DFT (r2SCAN) predicts that C1 Hf2 Rh6 (Fm-3m) has a cell length a of 7.972 angstrom, a density of 12.93 g cm⁻³, a mean nearest-neighbour distance of 2.200 angstrom and a shortest interatomic contact of 2.023 angstrom.
DFT (PBEsol) gives Cu1 Pt2 (I41/amd) a cell length a of 5.121 angstrom, a c-axis length of 7.273 angstrom, a density of 15.80 g cm⁻³, a mean nearest-neighbour distance of 2.708 angstrom and an average distance from Cu to its 16 nearest neighbors of 3.040 angstrom.
DFT (r2SCAN) predicts that Co3 Mo1 W2 (Pmm2) (at 1.5 GPa) has a cell length a of 2.667 angstrom, a cell length b of 3.530 angstrom, a c-axis length of 8.224 angstrom, a density of 13.73 g cm⁻³, a mean nearest-neighbour distance of 2.541 angstrom and a shortest Mo nearest-neighbour distance of 2.597 angstrom.
r2SCANh gives caesium lithium sulphate (Pnma) a cell length a of 8.646 angstrom, a cell length b of 5.445 angstrom and a c-axis length of 9.540 angstrom. Measurements on it find a = 8.809, b = 5.449, c = 9.444 Å (diffraction, on the paper's own axes).
DFT (r2SCAN) predicts that famatinite Cu3SbS4 (I-42m) has a cell length a of 5.370 angstrom, a c-axis length of 10.74 angstrom, a density of 4.724 g cm⁻³, a mean nearest-neighbour distance of 2.307 angstrom, a shortest Sb nearest-neighbour distance of 2.438 angstrom and a longest center-to-vertex distance in the Sb coordination polyhedron of 2.438 angstrom. Experimentally, Cu3SbS4 (I-42m) has a = 5.38, c = 10.76 Å (famatinite) and a density of 4.57 g/cm³ (famatinite).
DFT (r2SCAN) predicts that CaSi3 (I4/mmm) has a cell length a of 7.219 angstrom and a c-axis length of 11.38 angstrom.
DFT (r2SCAN) predicts that Cu4 Na1 S4 (P-3m1) has a cell length a of 3.795 angstrom and a c-axis length of 12.06 angstrom. Measurements on it find a = 3.83, c = 12.07 Å.
DFT (r2SCAN) predicts that Pb2O3 (P21/c) (at 16 GPa) has a cell length a of 7.256 angstrom, a cell length b of 5.477 angstrom, a c-axis length of 7.522 angstrom, a density of 11.19 g cm⁻³, a mean nearest-neighbour distance of 2.131 angstrom and a shortest Pb nearest-neighbour distance of 2.062 angstrom. As measured, Pb2O3 (monoclinic, P21/c) at ambient pressure has a density of 9.95 g/cm³.
DFT (r2SCAN) gives Co1 La1 Si3 (I4mm) a cell length a of 4.166 angstrom, a c-axis length of 9.637 angstrom, a density of 5.602 g cm⁻³, a mean nearest-neighbour distance of 2.438 angstrom and an average nearest-neighbor distance for silicon atoms of 2.289 angstrom.
r2SCAN+D3(BJ) gives Co1 Ta1 Te2 (P21/c) a cell length a of 8.175 angstrom, a cell length b of 6.269 angstrom, a c-axis length of 7.720 angstrom, a density of 9.208 g cm⁻³, a mean nearest-neighbour distance of 2.530 angstrom and a lattice angle β of the conventional cell of 115.5 deg. Measurements on it find a = 8.152, b = 6.265, c = 7.795 Å (298 K, powder X-ray diffraction, on the paper's own axes).
DFT (r2SCAN) gives lithium-site zinc in antifluorite lithium sulphide (Fm-3m) (1 in 32) a cell length a of 5.679 angstrom, an avg. dopant–NN distance (4 neighbors) of 2.415 angstrom and a lattice volume change on a per-atom basis of -0.205 %.
DFT (r2SCAN) predicts that As1 Cu2 Sb1 Sr1 (P4/nmm) has a cell length a of 4.461 angstrom and a c-axis length of 10.32 angstrom.
DFT (PBEsol) gives a (110) slab of Ca2 Y1 Zn3 (about 8 Å thick) a cell length a of 5.043 angstrom, a cell length b of 10.82 angstrom, a mean nearest-neighbour distance of 3.001 angstrom and a separation of the outermost nuclei along the surface normal of 5.263 angstrom.
DFT (PBEsol) predicts that NpIr2Si2 (P4/nmm) (+2.25% uniaxial strain along [001]) (remark: not the ground state) has a cell length a of 4.050 angstrom, a c-axis length of 10.03 angstrom, a density of 13.68 g cm⁻³, a mean nearest-neighbour distance of 2.536 angstrom, a shortest Np nearest-neighbour distance of 3.079 angstrom and a longest center-to-vertex distance in the Np coordination polyhedron of 3.273 angstrom.
DFT (r2SCAN) gives silicon-site aluminum in Sc3 Si2 (P4/mbm) (1 in 12) a cell length a of 7.053 angstrom, a c-axis length of 3.931 angstrom, an average nearest-neighbor distance at the doped site of 2.449 angstrom and a lattice volume change on a per-atom basis of 0.843 %.
DFT (r2SCAN) gives cadmium cyanamide (R-3m) (-0.5% biaxial strain in the (0001) plane) a cell length a of 3.530 angstrom, a c-axis length of 14.59 angstrom, a density of 4.823 g cm⁻³, a mean nearest-neighbour distance of 1.512 angstrom, a shortest N nearest-neighbour distance of 1.227 angstrom and a longest center-to-vertex distance in the N coordination polyhedron of 1.227 angstrom. In experiments on unstrained CdCN2 (R-3m), a = 3.532, c = 14.555 Å (diffraction).
hybrid DFT (HSE06) predicts that Sc3InN4 (I4/mmm) has a cell length a of 4.526 angstrom, a c-axis length of 9.076 angstrom, a density of 5.462 g cm⁻³ and a mean nearest-neighbour distance of 2.236 angstrom.
DFT (r2SCAN) gives nickel-site cobalt in Au1 Nb6 Ni1 (Pm-3) (1 in 4) a cell length a of 5.146 angstrom, an avg. dopant–NN distance (12 neighbors) of 2.857 angstrom and a lattice volume change on a per-atom basis of -0.088 %.
DFT (r2SCAN) gives Be1 Se1 Te1 Zn1 (P3m1) (at 1.5 GPa) a cell length a of 3.963 angstrom, a c-axis length of 6.526 angstrom, a density of 5.256 g cm⁻³, a mean nearest-neighbour distance of 2.331 angstrom, a shortest Te nearest-neighbour distance of 2.437 angstrom and a longest center-to-vertex distance in the Te coordination polyhedron of 2.610 angstrom.
DFT (PBEsol) gives a (111) slab of Br6 K2 V1 (about 12 Å thick (on the ordered crystal's own axes)) a cell length a of 7.185 angstrom, a mean nearest-neighbour distance of 2.683 angstrom and a separation of the outermost nuclei along the surface normal of 8.763 angstrom.
DFT (r2SCAN) gives Co1 Ir1 Mn1 Si1 (F-43m) (at 12 GPa) a cell length a of 5.739 angstrom, a density of 11.74 g cm⁻³, a mean nearest-neighbour distance of 2.485 angstrom and an avg. NN distance at the Si site (8 neighbors) of 2.485 angstrom.
r2SCAN+rVV10 gives yttrium tritelluride (Cmcm) a cell length a of 4.271 angstrom, a cell length b of 25.746 angstrom and a c-axis length of 4.363 angstrom.
hybrid DFT (HSE06) gives Cl6 Cs2 Hg1 Pb1 (I4/mmm) a cell length a of 7.795 angstrom, a c-axis length of 11.04 angstrom, a density of 4.389 g cm⁻³ and a mean nearest-neighbour distance of 2.935 angstrom.
DFT (r2SCAN) gives nickel-site palladium in Ni3 Si2 Zn1 (P6/mmm) (1 in 18) a cell length a of 4.945 angstrom, a c-axis length of 3.693 angstrom, an avg. dopant–NN distance (10 neighbors) of 2.503 angstrom and a lattice volume change on a per-atom basis of 1.528 %.